- AuCuO2 [C2/m]: r²SCAN O quadrupolar coupling magnitude 5.59 MHz, highest nuclear quadrupole resonance frequency of oxygen 1.58 MHz
- GaZn2NaO4 [I-42m], (110) biaxial strain, ε = -1%: GGA-PBEsol lowest q = 0 optical phonon frequency ν_opt (minus sign if imaginary) 137.8 1/cm, orientationally averaged electronic relative permittivity ε_r,∞ 4.035, long-wavelength index of refraction (isotropic average) 2.009
- disilicon dinitride oxide, migration of the carbon interstitial, orthorhombic, 2- charge state: r²SCAN (remark: this method missed its lab check) migration energy E_m parallel to [0 0 1] 2.24 eV
- AlLu3O6 [Cmc21]: r²SCAN frequency of the strongest IR mode 242 1/cm, IR intensity of the most intense mode 766 km/mol, total intensity of the IR-active modes 7111 km/mol, highest polar LO phonon frequency 808 1/cm
- Ra2AtBrF2 [P4mm]: r2SCAN+rVV10 electron effective mass m* 0.27 mₑ
- Ta2Li8O9 [P-1]: r²SCAN electron effective mass m* 1.40 mₑ
- Gd2CaO4 [Pnma]: r²SCAN (remark: without LO-TO splitting) ω_max(Γ) 620 1/cm
- Al2Cr3Ti(11-20) surface [P-3m1]: r²SCAN surface energy 1.73 J/m^2
- Al3IrCa2 [P63/mmc]: r²SCAN stiffness coefficient c11 143 GPa, stiffness coefficient c12 37.5 GPa, stiffness coefficient c13 50.9 GPa, stiffness coefficient c33 203 GPa, stiffness coefficient c44 67.2 GPa
- moncheite (platinum ditelluride), under uniaxial strain of +1% in the [11-20] direction, other dimensions fixed: PET-OMat-S (machine-learned potential) lowest q = 0 optical phonon frequency ν_opt (minus sign if imaginary) 106.6 1/cm
- indium(III) nitride [F-43m]: HSE06 atomic volume 15.5 Å³ per atom [measured: InN (P63mc): volume = 15.39 Å³/atom (diffraction)]
- rhombohedral graphite (carbon) [R-3m], applied [1-100]–[11-20] shear of +2.25%: BEEF-vdW lowest q = 0 optical phonon frequency ν_opt (minus sign if imaginary) 859.5 1/cm
- Pd2Se3S [C2/m]: r2SCAN+rVV10 stiffness coefficient c11 82.2 GPa, stiffness coefficient c12 31.5 GPa, stiffness coefficient c13 52.8 GPa, stiffness coefficient c22 156 GPa, stiffness coefficient c23 65.5 GPa, stiffness coefficient c33 98.5 GPa
- Ti2S3Te [P3m1]: HSE06+D3(BJ) atomic volume 19.5 Å³ per atom
- Sr4TeSeH4 [P2/m]: PET-OMat-S (machine-learned potential) atomic volume 21.8 Å³ per atom
- CdZnSe2 [Cm], In on Cd's site, site 2a at 0 0 0, in the growth that favours it most: r2SCAN+rVV10 with HSE06 band edges E_form at the VBM (q = +1) -1.15 eV, E_form at the VBM (q = 0) 0.68 eV, E_form at the VBM (q = -1) 3.30 eV
- C2H2BNF4 [P21]: r2SCAN+rVV10 (remark: elastically unstable) stiffness coefficient c11 28.1 GPa, stiffness coefficient c12 17.3 GPa, stiffness coefficient c13 6.2 GPa, stiffness coefficient c22 27.7 GPa, stiffness coefficient c23 5.5 GPa, stiffness coefficient c33 28.1 GPa
- MnBaGe2Cl8 [P-1]: r2SCAN+U+rVV10 shifted to the HSE06 gap RI (long-wavelength limit) 1.92, high-frequency relative permittivity 3.69, real part of the complex refractive index at 589 nm 1.97, long-wavelength birefringence 0.056, 589 nm birefringence 0.068, Abbe number 23
- Ru5Sc6Ge [Immm]: r²SCAN reflectance at a wavelength of 450 nm 40 %, reflectance at a wavelength of 550 nm 46 %, reflectance at a wavelength of 633 nm 47 %, reflectance at a wavelength of 650 nm 49 %
- HfCo6Ge6 [P6/mmm]: PET-OMat-S (machine-learned potential) atomic volume 13.2 Å³ per atom
- CrNa4O4 [P-1]: r2SCAN+U E_VBM − E_VBM(opposite spin) 2.14 eV, E_CBM(opposite spin) − E_CBM 0.11 eV
- Ta2Ni4O9 [Pbcn]: r²SCAN modulus of rigidity 78 GPa, Young modulus 206 GPa
- AuO [C2/m], no spin: r2SCAN+rVV10 atomic volume 14.9 Å³ per atom
- fluorite-type zirconium dihydride: r²SCAN interband part of Im ε(ω) at a photon energy of 0.5 eV 37, interband part of Im ε(ω) at a photon energy of 0.75 eV 33, interband part of Im ε(ω) at a photon energy of 1 eV 28, interband part of Im ε(ω) at a photon energy of 1.25 eV 26, interband part of Im ε(ω) at a photon energy of 1.5 eV 25, interband part of Im ε(ω) at a photon energy of 2 eV 18
- Pd8Mn [I4/mmm], alternating spin-up and spin-down (110) planes: GGA-PBEsol (remark: doubtful) energy difference ΔE with respect to the ferromagnetically initialised state -9.71 meV per Mn atom
- BaAs [P-62m]: r2SCAN+rVV10 ΔE_hull 1 meV atom⁻¹, cohesive energy (E_coh) 3.95 eV per atom, ρ 4.93 g/cm^3
- Al3AgAs2Se2 [P-4m2], point defect V_{Al}, 2f site at (0.5, 0.5, 0.26), at the chemical potential limit giving the lowest defect formation energy: r2SCAN with HSE06 band edges E_form at the VBM (q = +2) 2.61 eV, E_form at the VBM (q = +1) 2.63 eV, E_form at the VBM (q = 0) 3.40 eV, E_form at the VBM (q = -1) 3.67 eV, E_form at the VBM (q = -2) 4.56 eV, E_form at the VBM (q = -3) 5.96 eV
- Au4CuMg2Y [R-3m]: r²SCAN 4d orbital population per Y atom (occupied states) 2.2, centroid of the occupied Y 4d PDOS (E_F = 0) -2.61 eV, 3d orbital population per Cu atom (occupied states) 9.8, centroid of the occupied Cu 3d PDOS (E_F = 0) -2.54 eV, 5d orbital population per Au atom (occupied states) 9.7, centroid of the occupied Au 5d PDOS (E_F = 0) -5.03 eV
- AuY2O2 [I4/mmm]: r²SCAN CIE L* 50, redness (a*) 41, CIELAB b* 1, chroma C* 41
- In2O3(110) on RuGe(110): r2SCAN+rVV10 with HSE06 band edges ΔE_v (In2O3 relative to RuGe) -2.83 eV, ΔE_c (In2O3 relative to RuGe) -0.78 eV
- V2Zr2GeSi [P4mm]: SevenNet-0 (machine-learned potential) atomic volume 16.8 Å³ per atom
- Rh2Zn3Pt3 [C222]: PET-OMAD-S (machine-learned potential) atomic volume 14.0 Å³ per atom